{"formula": "intermetallic Y3AgGa3", "sg": "C2/m", "xc": "DFT (r2SCAN)", "Y 4d orbital occupancy per atom": 1.9, "barycentre of the filled part of the Y 4d band referenced to the Fermi energy [eV]": -1.82, "Ag 4d orbital occupancy per atom": 9.7, "barycentre of the filled part of the Ag 4d band referenced to the Fermi energy [eV]": -5.32, "Ga 4s orbital occupancy per atom": 1.1, "barycentre of the filled part of the Ga 4s band referenced to the Fermi energy [eV]": -6.37}
{"formula": "ThO2", "sg": "Fm-3m", "expt.": "band gap = 5.4 eV (fluorite (cubic), single crystal, spectroscopic ellipsometry)", "xc": "DFT (r2SCAN)", "theoretical minimum direct band gap [eV]": 5.00}
{"formula": "V3Ru4Si (vanadium ruthenium silicide)", "sg": "R-3m", "xc": "r2SCAN + SOC", "spin magnetisation [T]": 0.19}
{"formula": "C26H26Br2N4O2", "sg": "P-1", "xc": "r2SCAN+rVV10 shifted to the HSE06 gap", "theoretical onset energy in excess of the band gap Eg [eV]": 0.00, "absorption threshold for vertical transitions at α = 10 μm⁻¹ [eV]": 1.89, "absorption coefficient at 589 nm from direct transitions [per μm]": 6.4, "theoretical maximum power conversion efficiency of a 0.5 μm thick solar cell from direct absorption [%]": 24.6}
{"formula": "Pt7Ni", "sg": "Fm-3m", "case": "-2% uniaxial strain along [111]", "xc": "hybrid DFT (HSE06)", "average DOS within approximately ±0.2 eV of the Fermi level [states/eV per atom]": 0.565, "degree of spin polarisation around EF [%]": -7.72, "highest spin magnetic moment among all atomic sites [μ_B]": 1.520}
{"formula": "CaBi2NbO6", "sg": "R3", "xc": "WC", "remark": "doubtful: it includes the strain energy of another functional's geometry", "E_form [eV/atom]": -2.04}
{"formula": "intermetallic Mg3Pt3CuZn2", "sg": "P-62m", "xc": "DFT (r2SCAN)", "principal component of the electric field gradient at the magnesium site [×10²¹ V/m²]": 0.68, "asymmetry parameter η of the Mg EFG tensor": 0.12, "Mg quadrupolar coupling constant CQ (absolute value) [MHz]": 3.28, "highest pure quadrupole resonance frequency of magnesium [MHz]": 0.981, "principal component of the electric field gradient at the copper site [×10²¹ V/m²]": 4.34, "asymmetry parameter η of the Cu EFG tensor": 0.00}
{"formula": "LaScInN3 (lanthanum scandium indium nitride)", "sg": "Imm2", "case": "using the YScInN3 cell parameters", "xc": "PBE0", "theoretical minimum direct energy gap [eV]": 2.401}
{"formula": "Ba3Nb2O8(01-12) [R-3m] on top of InGaAs2(100) [P-4m2] [zincblende (110)]", "xc": "r2SCAN+rVV10", "separation work [J/m^2]": 0.94, "shortest film–substrate distance [Å]": 2.21, "interfacial dipole shift [eV]": -1.57}
{"formula": "Al5As5GaSb", "sg": "Pm", "case": "neutral arsenic monovacancy (V_As) (site 4 of 5), calculated in a cell of 48 atoms", "xc": "PBEsol0", "theoretical maximum gap around the Fermi energy [eV]": 1.055, "theoretical E_gap (HOMO-LUMO) [eV]": 1.055, "total spin moment per cell [μ_B]": 1, "highest spin magnetic moment among all atomic sites [μ_B]": 0.056}
{"formula": "AgAu5Sb6", "sg": "C2/m", "xc": "DFT (r2SCAN)", "Sb 5p orbital occupancy per atom": 3.4, "barycentre of the filled part of the Sb 5p band referenced to the Fermi energy [eV]": -3.36}
{"formula": "CsPuVCl6", "sg": "P312", "xc": "r2SCAN+U", "average Bader charge of Cs [e]": 0.91, "average Bader charge of Pu [e]": 2.07, "average Bader charge of V [e]": 1.46, "average Bader charge of Cl [e]": -0.74}